When C12H18N8O6 [No. 2] is calculated with r2SCAN+rVV10, the shear modulus is 5.4 GPa, the Young's modulus is 14.7 GPa, the Poisson ratio is 0.35, the density is 1.62 g/cm³, the hydrostatic bulk modulus is 14.5 GPa and the universal anisotropy index is 3.5. When RuMo [No. 65] is calculated with DFT (r2SCAN), the shear modulus is 113 GPa, the Young's modulus is 301 GPa, the Poisson ratio is 0.33, the density is 11.2 g/cm³, the hydrostatic bulk modulus is 293 GPa and the universal anisotropy index is 0.34. When GaNd3O6 [No. 36] is calculated with DFT (r2SCAN), the electron Frohlich coupling is 1.88, the electron polaron binding is 121 meV, the electron polaron mass is 0.70 m_e, the hole Frohlich coupling is 4.61, the hole polaron binding is 309 meV and the mean longitudinal polar phonon is 63 meV. We ran r2SCAN+rVV10 on C15H17N3O3 [P-1] and found that its electrons per atom (filled shells, N 2p) is 3.7 and its band centre from the valence band top (filled shells, N 2p) is -4.22 eV. When BiAg5F8 [No. 119] is calculated with DFT (r2SCAN) (remark: signs depend on the cell's orientation), the second-harmonic coefficient (d31) is -1.89 pm/V. We ran DFT (r2SCAN) on rhombohedral YOF [R-3m] and found that its highest mode slope is 2.8 cm-1/GPa, its highest mode Gruneisen parameter is 0.83, its least Gruneisen parameter of modes from 50 cm-1 is 0.83 and its bulk modulus is 146 GPa. We ran DFT (r2SCAN) on Ga3AlPAs3 [P3m1] and found that its lowest optical phonon at the zone centre (negative if imaginary) is 53.22 cm⁻¹. We ran r2SCAN + spin-orbit coupling on electron carriers in AlCuLa2S5 [No. 36] and found that its Seebeck coefficient at 900 K (doping 1e+18 per cm³) is -620 μV/K, its Seebeck coefficient at 900 K (doping 1e+19 per cm³) is -423 μV/K, its Seebeck coefficient at 900 K (doping 1e+20 per cm³) is -229 μV/K and its Seebeck coefficient at 900 K (doping 1e+21 per cm³) is -68 μV/K. When CaHI [No. 129] is calculated with r2SCAN+rVV10, the energy above hull is 0.0 meV/atom, the cohesive energy is 3.31 eV/atom, the density is 3.97 g/cm³ and the formation energy with spin-orbit coupling is -1.296 eV/atom. Experiment gives CaHI (P4/nmm) a density of 3.65 g/cm³ (PbClF type, 298 K). We ran DFT (r2SCAN) on a (110)-oriented GaP surface and found that its surface ionization energy is 5.54 eV. When it is measured, the surface ionisation energy is 6.01 eV ((110) face). When Sr4NiTaO8 [Cmmm] is calculated with r2SCAN+U, the sizes of spin moments (with spin-orbit coupling, Ni) is 1.11 μB and the net spin moment (with spin-orbit coupling) is 1.00 μB per formula unit. We ran DFT (r2SCAN) on Zr4CoRu3 [P4/mmm] and found that its mean interband ε2 from 800 to 2500 nm is 26. When CuPdPtCo2Si [No. 115] (4 + 4 superlattice) is calculated with MACE-MPA-0 (machine-learned potential), the formation energy is 0.02 eV per atom. When RbY2TlS4 [P-6m2] (on the lattice of RbY2TlSe4) is calculated with hybrid DFT (HSE06), the calculated band gap is 2.76 eV. When ordered MoSe0.5S1.5 [No. 187] is calculated with r2SCAN+rVV10 and r2SCAN, the mean longitudinal polar phonon is 41 meV. When Mo2P3 [No. 187] is calculated with DFT (r2SCAN), the bulk modulus is 180 GPa. When the (010) surface of Ti3Rh5 [Pbam] (ending in half a plane of TiRh over Rh) is calculated with DFT (r2SCAN), the tensile surface stress averaged over directions is 1.9 N/m. When a neutral Zr vacancy in omega-Zr [P6/mmm] (site 2d at 1/3 2/3 0.5, Zr-rich) is calculated with DFT (r2SCAN), the unrelaxed formation energy is 2.35 eV and the change of net moment is 0.0 μB. We ran DFT (r2SCAN) on NbLiRbF6 [No. 163] and found that its quadrupole coupling size (Li) is 0.013 MHz, its highest NQR line (Li) is 0.007 MHz, its field gradient Vzz (Nb) is -14.3 ×10²¹ V/m², its field gradient's asymmetry (Nb) is 0.00, its quadrupole coupling size (Nb) is 111 MHz and its highest NQR line (Nb) is 18.5 MHz. We ran DFT (r2SCAN) on a (11-1)-oriented NbTiO4 surface [No. 8] (3 O termination above 2 Ti) and found that its work function is 4.73 eV. When Pt2AlO6 [Pnnm] is calculated with DFT (r2SCAN), the states at the Fermi level per eV per atom of its element (Pt 5d) is 0.63, the states at the Fermi level per eV per atom of its element (Al 3p) is 0.016 and the states at the Fermi level per eV per atom of its element (O 2p) is 0.39. When Cd2BaAs2 [No. 139] is calculated with HSE06+D3, the formation energy is -0.73 eV per atom. We ran DFT (r2SCAN) on Pt9CrMg2 [No. 123] and found that its states at the Fermi level is 0.92 per eV per atom. We ran r2SCAN+rVV10 on C5H4OS3 [No. 14] and found that its energy above hull is 211 meV/atom, its cohesive energy is 4.70 eV/atom and its density is 1.87 g/cm³.